First-principles data

Calculations on TlAg₂SrCl₈ (thallium silver strontium chloride) (space group P2/m, #10) with r2SCAN+rVV10 shifted to the HSE06 gap yield a calculated onset above band gap of 0.03 eV, an onset of direct absorption at 10 per μm of 0.70 eV and an efficiency of an ideal solar cell 0.5 μm thick by direct absorption of 19.1 %.
With r2SCAN, we obtain for kesterite ZnCu₂GeS₄ (space group I4̄, #82) a calculated band gap of 1.02 eV. Experimentally, ZnCu2GeS4 (I-4) has a band gap of 2.25 eV (single crystal, spectroscopic ellipsometry at room temperature).
With r2SCAN, we obtain for hemimorphite (Zn₄Si₂O₇(OH)₂·H₂O) an energy above hull of 14 meV/atom, a cohesive energy of 4.53 eV/atom and a density of 3.48 g/cm³. Experiment gives it a density of 3.5 g/cm³ (hemimorphite, specific gravity of mineral).
Calculations on intermetallic Zr₂Pd₂In (space group P4₂/mnm, #136) with r2SCAN yield a resistivity times mean free path along worst axis of 29.5 ×10⁻¹⁶ Ω m².
Calculations on Sn₃O₄ (tin oxide) (space group P4₂/mbc, #135) (temperature: 900, bands: hse06, carriers: holes, doping: 19) with AMSET without the carriers' screening of phonons (r2SCAN's bands fitted to HSE06's, with spin-orbit coupling) yield a Seebeck coefficient with 10¹⁹ holes per cm³ at 900 K by AMSET of 542 μV/K, a peak power factor with holes at 900 K by AMSET of 4.7 μW/(cm K²), a peak power factor with holes at 900 K by AMSET along the best axis of 4.7 μW/(cm K²), a ratio of the best axis's peak power factor with holes at 900 K by AMSET to the worst axis's at that doping of 1.0 and a peak figure of merit with holes at 900 K for an assumed lattice of 0.36.
With r2SCAN, we obtain for intermetallic HfTi₄Ir (space group C2/m, #12) a Neel temperature of 63 K, a mean field temperature of 91 K and a magnon bandwidth of 173 meV.
Calculations on Ca2CrRuO6 (space group P21/c) with r2SCAN+U yield a volume of 11.0 Å³/atom.
With r2SCAN+rVV10 with HSE06 band edges, we obtain for In2Se3-tet on ZnPS3 (remark: this method failed a lab check: barrier for holes) a hole barrier from the lower sheet into the upper of -1.274 eV.
Calculations on intermetallic HfVNi₄ (space group Pmmn, #59) (constrained to the VMoNi₄ lattice) with PBEsol+DMFT yield a largest lasting moment of a d shell in the paramagnet of 0.413 μB, a largest instantaneous moment of a d shell of 1.929 μB and a mass enhancement of the quasiparticles of 1.379.
With r2SCAN, we obtain for LaB3O6 (space group C2/c) (at 600 K) a median free path (heat carriers) of 2.4 nm, a median speed (heat carriers) of 3.5 km/s and a median lifetime (heat carriers) of 1.2 ps.
With r2SCAN with HSE06 band edges, we obtain for a substitutional K impurity at the Ba site in α-BaSnP₂O₈ (remark: further charges may be stable) a zero phonon line (electron capture at charge 0) of 4.36 eV, a relaxation energy (electron capture at charge 0) of 1.43 eV, a mean phonon energy (electron capture at charge 0) of 83 meV, a lower bound on the Huang Rhys factor (electron capture at charge 0) of 17.1, a classical barrier to nonradiative capture (electron capture at charge 0) of 1.50 eV and an emission peak if radiative (electron capture at charge 0) of 2.93 eV.
Calculations on La3CI5 (space group P-1) with r2SCAN+rVV10 yield a distance to the next valence band of 1.20 eV.